Simulation summary

compound & space group & system & experimental value & theory & remark & result \\
\hline
IrPTe & P213 & - & - & DFT (r2SCAN) & without LO-TO splitting & highest phonon wavenumber at q = 0 (without LO–TO splitting) 384 1/cm \\
strontium gold tin germanide Sr$_2$Au$_4$SnGe$_3$ & P$\bar{4}$m2 & - & - & DFT (r2SCAN) & - & Fermi-level DOS including spin-orbit effects 0.35 per eV per atom \\
Nb$_2$WSi$_3$C$_6$ & P3m1 & - & - & hybrid DFT (HSE06) & doubtful: it includes the strain energy of another functional's geometry & enthalpy of formation 0.04 eV/atom \\
SrAlSn3 & C2/m & - & - & DFT (r2SCAN) & - & plasma frequency 4.45 eV; root-mean-square Fermi velocity 7.66 ×10⁵ m/s; ρλ 20.9 ×10⁻¹⁶ Ω m²; smallest principal plasma frequency 2.28 eV; maximum plasma frequency 6.37 eV; ρλ product along the best axis 11.3 ×10⁻¹⁶ Ω m² \\
silver gallium aluminum sulfide AgGaAl$_4$S$_8$ & P$\bar{4}$2m & n-type carriers & - & r²SCAN+SOC & - & maximum PF/τ at room temperature with a Seebeck coefficient of at least 100 μV/K in magnitude 3.5 ×10¹⁰ W/(m K² s) \\
ScCoSn & P-62m & - & - & DFT (r2SCAN) & - & electron occupation of the 3d subshell per scandium atom 2.0; normalized first moment of the occupied Sc 3d projected density of states about E$_F$ -1.83 eV; electron occupation of the 3d subshell per cobalt atom 7.9; normalized first moment of the occupied Co 3d projected density of states about E$_F$ -1.66 eV; electron occupation of the 5s subshell per tin atom 1.4; normalized first moment of the occupied Sn 5s projected density of states about E$_F$ -7.96 eV \\
Y8Ge3BiTe4 & R-3m & - & - & r²SCAN+rVV10 & - & rigidity modulus 43.3 GPa; Young's modulus (Y) 107 GPa; Poisson ratio (ν) 0.23; density 6.08 g/cm³; bulk modulus under hydrostatic loading 65.7 GPa; A$_U$ 0.67 \\
ZnInNO & Pmc2$_1$ & - & - & HISS+SOC & - & calculated smallest valence-to-conduction band gap at the same k-point 1.944 eV \\
europium magnesium silicide Eu$_3$Mg$_5$Si$_5$ & Pnma & - & - & DFT (r2SCAN) & - & enthalpy of formation -0.46 eV/atom \\
intermetallic ZrTiZn$_2$ & P4/mmm & - & - & DFT (r2SCAN) & metallic, and in good metals electrons carry most of the heat & bulk modulus divided by modulus of rigidity 2.08; longitudinal sound velocity 5.41 km s⁻¹; transverse acoustic velocity 2.93 km s⁻¹; average sound speed v$_{avg}$ 3.27 km s⁻¹; Debye temperature T$_D$ 380 K; minimum phonon thermal conductivity 0.96 W/mK \\
calcium iridium germanide CaIrGe & Pnma & recoil-free γ-ray resonance absorption by iridium-193 & - & DFT (r2SCAN) & - & δ(Ir) relative to metallic Ir 0.04 mm/s \\
intermetallic Ce$_2$PdIn$_8$ & P4/mmm & - & a = 4.688, c = 12.203 Å (tetragonal Ho2CoGa8 type, single crystal, single-crystal X-ray diffraction) & DFT-PBEsol & - & unit-cell parameter a 4.653 Å; unit cell dimension c 12.02 Å; density 8.326 g/cm³; average nearest-neighbor distance 3.021 Å; smallest first-neighbour distance of indium 2.769 Å; distance from In to its farthest first-shell neighbor 3.290 Å \\
magnesium phosphide MgP$_2$ & P4$_3$2$_1$2 & - & - & r²SCAN with HSE06 band edges & - & p-type doping limit above the VBM 0.05 eV; n-type doping limit (E$_{CBM}$ − E$_F$) -0.24 eV \\
mercury tungsten molybdenum nitride Hg$_2$WMoN$_4$ & P$\bar{6}$m2 & - & - & DFT-PBEsol & - & volume per atom 12.5 Å^3/atom \\
natrotantite (Na$_2$Ta$_4$O$_{11}$) & - & C replacing O, lattice site 18e (0.75, 0, 0.25), growth environment where the defect forms most readily & - & r²SCAN with HSE06 band edges & - & energy of formation for net charge +4 with the electron chemical potential at the VBM -7.77 eV; energy of formation for net charge +3 with the electron chemical potential at the VBM -4.89 eV; energy of formation for net charge +2 with the electron chemical potential at the VBM -2.42 eV; energy of formation for net charge -1 with the electron chemical potential at the VBM 7.43 eV; energy of formation for net charge -2 with the electron chemical potential at the VBM 10.60 eV \\
intermetallic MgZr$_6$Zn & Pm$\bar{3}$ & - & - & DFT (r2SCAN) & - & enthalpy of formation 0.00 eV/atom \\
tantalum titanium vanadium silicide TaTi$_3$V$_4$Si$_4$ & I4mm & - & - & DFT (r2SCAN) & - & volume per atom 14.4 Å^3/atom \\
potassium zinc phosphide KZnP & P6$_3$/mmc & - & - & DFT-PBEsol & - & minimum optical phonon frequency ω$_{min}$ at the Γ point (imaginary modes negative) 57.58 1/cm; phonon thermal conductivity along the c-axis at room temperature 2.327 W/mK \\
WMo$_3$Te$_2$Se$_2$S$_4$ & P3m1 & - & - & r²SCAN+rVV10 & - & mean Bader charge on tungsten atoms 1.49 e; mean Bader charge on molybdenum atoms 0.99 e; mean Bader charge on tellurium atoms -0.26 e; mean Bader charge on selenium atoms -0.52 e; mean Bader charge on sulfur atoms -0.73 e \\
TaAgZn2 & P4mm & - & - & PET-OMat-S (machine-learned potential) & - & minimum optical phonon frequency ω$_{min}$ at the Γ point (imaginary modes negative) 87.88 1/cm \\
intermetallic YAu$_3$ (132) surface & Cmcm & - & - & DFT (r2SCAN) & - & WF 3.84 eV \\
Ga$_2$AlP$_2$Sb & I$\bar{4}$m2 & - & - & GW (G0W0 from r²SCAN) & - & calculated VBM–CBM gap 1.43 eV \\
Ti2Mo5Co & Pmmm & +1% uniaxial strain along [100] & - & HSEsol & - & calculated VBM–CBM gap 0.00 eV \\
In$_4$N$_3$P & P3m1 & - & - & MACE-MPA-0 (machine-learned potential) & without LO-TO splitting & highest phonon wavenumber at q = 0 (without LO–TO splitting) 522 1/cm \\
Cu$_2$HgSiTeS$_3$ & Cm & - & - & hybrid DFT (HSE06) & - & calculated smallest direct gap 1.25 eV \\
Sc2TeSe2 & Immm & Br on Se's site & - & r²SCAN+rVV10 with HSE06 band edges & - & (+/0) thermodynamic transition level above the valence band edge 1.32 eV; donor ionization energy (+/0) 0.02 eV \\
magnesium zinc selenide MgZnSe$_2$ & P3m1 & holes & - & r²SCAN+SOC & - & max. power factor/τ (T = 300 K) 7.8 ×10¹⁰ W/(m K² s); max. power factor/τ (T = 600 K) 22 ×10¹⁰ W/(m K² s); max. power factor/τ (T = 900 K) 42 ×10¹⁰ W/(m K² s) \\
intermetallic CaMnAl$_9$ & P6$_3$/mmc & - & - & DFT (r2SCAN) & - & rigidity modulus 19.1 GPa; Young's modulus (Y) 52.7 GPa; Poisson ratio (ν) 0.38; density 2.86 g/cm³; bulk modulus under hydrostatic loading 73.8 GPa; A$_U$ 6.5 \\
promethium bismuth oxide PmBiO$_4$ & C2/c & - & - & DFT (r2SCAN) & 4f levels left out & E_above_hull 8 meV/atom; density 8.25 g/cm³; spin-orbit-corrected formation energy per atom -2.090 eV/atom \\
In$_3$Ga$_5$Sb$_5$As$_3$ & Pmm2 & under biaxial strain of +0.5% in the (100) plane & - & hybrid DFT (HSE06) & - & calculated VBM–CBM gap 0.24 eV \\
BeHgTe₂ & Pmc2₁ & - & - & r²SCAN+rVV10 & - & elastic modulus c$_{11}$ 78.1 GPa; elastic modulus c$_{12}$ 36.6 GPa; elastic modulus c$_{13}$ 25.9 GPa; elastic modulus c$_{22}$ 87.2 GPa; elastic modulus c$_{23}$ 31.2 GPa; elastic modulus c$_{33}$ 106 GPa \\
sodium lithium hydride Na$_3$LiH$_4$ & Cmmm & - & - & DFT (r2SCAN) & - & volume per atom 12.4 Å^3/atom \\